DFT results

r2SCAN meta-GGA gives K2PtTe3O12 (space group R-3m, No. 166) an energy above hull (E_hull) of 0.0 meV atom⁻¹, a cohesive energy of 3.90 eV atom⁻¹, a mass per unit volume of 5.51 g/cm3 and a formation enthalpy with spin-orbit coupling of -1.211 eV atom⁻¹.
r2SCAN meta-GGA predicts that Ra3UO6 (space group P21/c, No. 14) has an energy above hull (E_hull) of 0.0 meV atom⁻¹, a cohesive energy of 5.86 eV atom⁻¹, a mass per unit volume of 8.50 g/cm3 and a formation enthalpy with spin-orbit coupling of -3.200 eV atom⁻¹.
r²SCAN+rVV10 predicts that C16H12O10 (space group P-1) has an energy above hull (E_hull) of 159 meV atom⁻¹, a cohesive energy of 5.30 eV atom⁻¹ and a mass per unit volume of 1.70 g/cm3.
r2SCAN meta-GGA gives Sr6GaN5 (space group P63/mcm, No. 193) an energy above hull (E_hull) of 0.0 meV atom⁻¹, a cohesive energy of 3.89 eV atom⁻¹ and a mass per unit volume of 4.41 g/cm3.
r²SCAN+U+rVV10 predicts that KTiBr3 (space group P1) has an energy above hull (E_hull) of 0.0 meV atom⁻¹ and a mass per unit volume of 3.59 g/cm3.
r²SCAN+U predicts that Ce4Mn4O11 (space group Pm, No. 6) (remark: One compound that might be among its lowest competing phases, Ce16O27 (from the Materials Project, space group P1, with 86 atoms in its primitive cell), went uncalculated, so the energy above the hull may be too low) has an energy above hull (E_hull) of 93 meV atom⁻¹.
r²SCAN+rVV10 gives Tl2YInCl6 (space group R3, No. 146) an energy above hull (E_hull) of 60 meV atom⁻¹, a cohesive energy of 3.71 eV atom⁻¹, a mass per unit volume of 4.51 g/cm3 and a formation enthalpy with spin-orbit coupling of -1.713 eV atom⁻¹.
When BaGeSe3 (Pnnm) is measured, the density is 4.93 g/cm³ (single crystal, X-ray density, X-ray diffraction). r²SCAN+rVV10 predicts that BaGeSe3 (space group Cmce, No. 64) has an energy above hull (E_hull) of 45 meV atom⁻¹, a cohesive energy of 4.06 eV atom⁻¹ and a mass per unit volume of 5.14 g/cm3.
r²SCAN+rVV10 gives K4CuAuSb2 (space group C2/m, No. 12) an energy above hull (E_hull) of 18 meV atom⁻¹, a cohesive energy of 2.64 eV atom⁻¹, a mass per unit volume of 4.27 g/cm3 and a formation enthalpy with spin-orbit coupling of -0.487 eV atom⁻¹.
r²SCAN+U predicts that Tl3Ni2PaO6 (space group C2/m) has an energy above hull (E_hull) of 151 meV atom⁻¹, a mass per unit volume of 9.95 g/cm3 and a formation enthalpy with spin-orbit coupling of -1.678 eV atom⁻¹.
r²SCAN+rVV10 predicts that RbMgI3 (space group Pnma) has an energy above hull (E_hull) of 0.0 meV atom⁻¹, a cohesive energy of 2.83 eV atom⁻¹, a mass per unit volume of 4.40 g/cm3 and a formation enthalpy with spin-orbit coupling of -1.417 eV atom⁻¹.
r²SCAN+rVV10 predicts that CsPa2Cl8 (space group P-1) has an energy above hull (E_hull) of 25 meV atom⁻¹, a cohesive energy of 4.56 eV atom⁻¹, a mass per unit volume of 4.18 g/cm3 and a formation enthalpy with spin-orbit coupling of -2.276 eV atom⁻¹.
r²SCAN+U gives Rb2NpBr6 (space group P4/mnc, No. 128) an energy above hull (E_hull) of 0.0 meV atom⁻¹ and a mass per unit volume of 4.39 g/cm3.
r²SCAN+rVV10 predicts that CsRbSiOSeS (space group C2/m, No. 12) has an energy above hull (E_hull) of 61 meV atom⁻¹, a cohesive energy of 4.23 eV atom⁻¹ and a mass per unit volume of 3.46 g/cm3.
r2SCAN meta-GGA predicts that Ba3SrCl4F4 (space group P4mm) has an energy above hull (E_hull) of 9 meV atom⁻¹, a cohesive energy of 5.00 eV atom⁻¹ and a mass per unit volume of 4.41 g/cm3.
r²SCAN+rVV10 predicts that RbBBr4 (space group Cmcm, No. 63) has an energy above hull (E_hull) of 14 meV atom⁻¹, a cohesive energy of 3.24 eV atom⁻¹ and a mass per unit volume of 3.49 g/cm3.
r²SCAN+rVV10 predicts that La6PdCl11 (space group C2/m, No. 12) has an energy above hull (E_hull) of 5 meV atom⁻¹, a cohesive energy of 4.90 eV atom⁻¹ and a mass per unit volume of 4.41 g/cm3.
r²SCAN+U predicts that CsPu2Cl6 (space group C2/m, No. 12) has an energy above hull (E_hull) of 16 meV atom⁻¹ and a mass per unit volume of 3.93 g/cm3.
r²SCAN+U+rVV10 gives RbTiI3 (space group P1, No. 1) an energy above hull (E_hull) of 0.0 meV atom⁻¹, a mass per unit volume of 4.38 g/cm3 and a formation enthalpy with spin-orbit coupling of -1.283 eV atom⁻¹.
r²SCAN+rVV10 gives LaHP2O7·3H2O (space group Aea2) an energy above hull (E_hull) of 19 meV atom⁻¹, a cohesive energy of 4.78 eV atom⁻¹ and a mass per unit volume of 2.93 g/cm3.
r²SCAN+rVV10 predicts that C18H22N4O8 (space group P-1, No. 2) has an energy above hull (E_hull) of 232 meV atom⁻¹, a cohesive energy of 4.80 eV atom⁻¹ and a mass per unit volume of 1.54 g/cm3.
r2SCAN meta-GGA predicts that Cu2WO5 (space group C2/m, No. 12) has an energy above hull (E_hull) of 69 meV atom⁻¹, a cohesive energy of 5.22 eV atom⁻¹, a mass per unit volume of 6.04 g/cm3 and a formation enthalpy with spin-orbit coupling of -1.467 eV atom⁻¹.
r2SCAN meta-GGA predicts that TlPuGeO5 (space group P-1, No. 2) has an energy above hull (E_hull) of 92 meV atom⁻¹, a cohesive energy of 5.07 eV atom⁻¹, a mass per unit volume of 8.18 g/cm3 and a formation enthalpy with spin-orbit coupling of -2.159 eV atom⁻¹.
r2SCAN meta-GGA gives Rb2K2O(NO2)2 (space group Immm, No. 71) an energy above hull (E_hull) of 46 meV atom⁻¹, a cohesive energy of 3.47 eV atom⁻¹ and a mass per unit volume of 2.61 g/cm3.
r2SCAN meta-GGA predicts that lanthanum titanium oxynitride (LaTiO2N) (space group Imma, No. 74) has an energy above hull (E_hull) of 51 meV atom⁻¹, a cohesive energy of 6.76 eV atom⁻¹ and a mass per unit volume of 6.32 g/cm3.
r2SCAN meta-GGA gives RbH4Cl (space group Pmmn, No. 59) an energy above hull (E_hull) of 31 meV atom⁻¹, a cohesive energy of 2.61 eV atom⁻¹ and a mass per unit volume of 2.01 g/cm3.
r2SCAN meta-GGA gives RbTl2Zn2F7 (space group I4/mmm, No. 139) an energy above hull (E_hull) of 0.0 meV atom⁻¹, a cohesive energy of 3.64 eV atom⁻¹, a mass per unit volume of 6.74 g/cm3 and a formation enthalpy with spin-orbit coupling of -2.437 eV atom⁻¹.
r2SCAN meta-GGA gives Bi2InO4F (space group C2/m) an energy above hull (E_hull) of 51 meV atom⁻¹, a cohesive energy of 4.06 eV atom⁻¹, a mass per unit volume of 9.08 g/cm3 and a formation enthalpy with spin-orbit coupling of -1.537 eV atom⁻¹.
r²SCAN+U predicts that Rb2V3F8 (space group C2/m) has an energy above hull (E_hull) of 73 meV atom⁻¹ and a mass per unit volume of 3.54 g/cm3.
r2SCAN meta-GGA gives PbGa4S7 (space group Pc) an energy above hull (E_hull) of 0.0 meV atom⁻¹, a cohesive energy of 3.72 eV atom⁻¹, a mass per unit volume of 4.18 g/cm3 and a formation enthalpy with spin-orbit coupling of -0.797 eV atom⁻¹.
r²SCAN+rVV10 gives Cs2PbIBrCl2 (space group I4mm, No. 107) an energy above hull (E_hull) of 8 meV atom⁻¹, a cohesive energy of 3.20 eV atom⁻¹, a mass per unit volume of 4.28 g/cm3 and a formation enthalpy with spin-orbit coupling of -1.698 eV atom⁻¹.
r2SCAN meta-GGA predicts that K2FePu3O12 (space group C2/m) has an energy above hull (E_hull) of 110 meV atom⁻¹, a cohesive energy of 5.13 eV atom⁻¹, a mass per unit volume of 5.71 g/cm3 and a formation enthalpy with spin-orbit coupling of -2.424 eV atom⁻¹.